Simulation summary

According to LDA, half-Heusler LiZnAs (space group F-43m) has a theoretical band gap of 0.55 eV. Experimentally, it has a band gap of 1.51 eV (300 K, optical absorption edge). At the r²SCAN level, Zr<sub>5</sub>Pd<sub>3</sub> (space group Pmmm) shows a mean Bader charge (Zr) of 0.99 e and a mean Bader charge (Pd) of -1.50 e. At the r2SCAN+rVV10 level, C<sub>22</sub>H<sub>18</sub>Br<sub>2</sub>N<sub>2</sub>O<sub>8</sub> (space group C2/m) shows an energy above hull of 214 meV/atom, a cohesive energy of 5.10 eV/atom and a density of 1.89 g/cm³. At the r²SCAN level, Ta<sub>4</sub>Si<sub>3</sub>P (space group R-3m) shows a volume of 16.7 Å³ per atom. According to r²SCAN, Ca<sub>8</sub>Cu<sub>2</sub>Al (space group C2/m) has an interband ε2 (0.5 eV) of 87, an interband ε2 (0.75 eV) of 57, an interband ε2 (1 eV) of 35, an interband ε2 (1.25 eV) of 23, an interband ε2 (1.5 eV) of 16 and an interband ε2 (2 eV) of 9.2. At the r²SCAN level, InAlRuO<sub>6</sub> (space group P-31c) shows a vibrational free energy (50 K) of 74 meV/atom, a vibrational free energy (100 K) of 73 meV/atom, a vibrational free energy (200 K) of 66 meV/atom, a vibrational free energy (298 K) of 52 meV/atom, a vibrational free energy (600 K) of -23 meV/atom and a vibrational free energy (1000 K) of -179 meV/atom. At the r2SCAN+U level, Mg<sub>3</sub>FeSi<sub>2</sub>O<sub>8</sub> (space group Pmc2<sub>1</sub>) (at 600 K) shows a median free path (heat carriers) of 12 nm, a median speed (heat carriers) of 4.3 km/s and a median lifetime (heat carriers) of 2.7 ps. At the r²SCAN level, Hf<sub>2</sub>PdAl (space group P4/nmm) shows a reflectance (450 nm) of 43 %, a reflectance (550 nm) of 52 %, a reflectance (633 nm) of 55 % and a reflectance (650 nm) of 56 %. At the r2SCAN+U level, Rb<sub>2</sub>NpBr<sub>6</sub> (space group P4/mnc) shows a mean Bader basin volume (Rb) of 31.3 Å³, a mean Bader basin volume (Np) of 19.3 Å³ and a mean Bader basin volume (Br) of 42.0 Å³. At the r2SCAN+rVV10 with HSE06 band edges level, Mo vacancy in 2H-MoSe2 (space group P63/mmc) (in the growth that favours it most) (remark: The perfect crystal gains by a distortion that a defect or a carrier set off in another calculation, so it is probably unstable at 0 K, and these numbers are for the undistorted form) shows a formation energy with Fermi level in mid gap of 3.32 eV. According to r²SCAN, ScMg<sub>2</sub>TiCu<sub>4</sub> (space group P4/mmm) has a theoretical band gap of 0.00 eV. At the r²SCAN level, the (210) surface plane of orthorhombic TiNiSi shows an adsorption energy of H by r2SCAN of -1.00 eV, an adsorption energy of OH by r2SCAN of -1.12 eV and an adsorption energy of H less that of OH by r2SCAN of 0.12 eV. According to HSE06 with r2SCAN's spin-orbit shift, BiTeBr on SnSe2 has a theoretical lower sheet's gap of 1.45 eV. At the HSE06 level, Ag<sub>3</sub>TeSe<sub>3</sub>Br (space group R3m) shows a volume of 29.3 Å³ per atom. At the r2SCAN with HSE06 band edges level, N on O's site in KCa4(BO3)3 (space group Ama2) (site 8c at 0.03 0.4 0.29) shows a zero phonon line (electron capture at charge 0) of 3.96 eV, a relaxation energy (electron capture at charge 0) of 1.19 eV, a mean phonon energy (electron capture at charge 0) of 86 meV, a lower bound on the Huang Rhys factor (electron capture at charge 0) of 13.9, a classical barrier to nonradiative capture (electron capture at charge 0) of 1.60 eV and an emission peak if radiative (electron capture at charge 0) of 2.77 eV. At the r2SCAN shifted to the HSE06 gap level, BaZrV<sub>2</sub>O<sub>8</sub> (space group P-3m1) shows a refractive index at long wavelengths of 1.93, an electronic permittivity of 3.72, a refractive index at 589 nm of 1.98, a birefringence at long wavelengths of 0.067, a birefringence at 589 nm of 0.066 and a Abbe number of 25.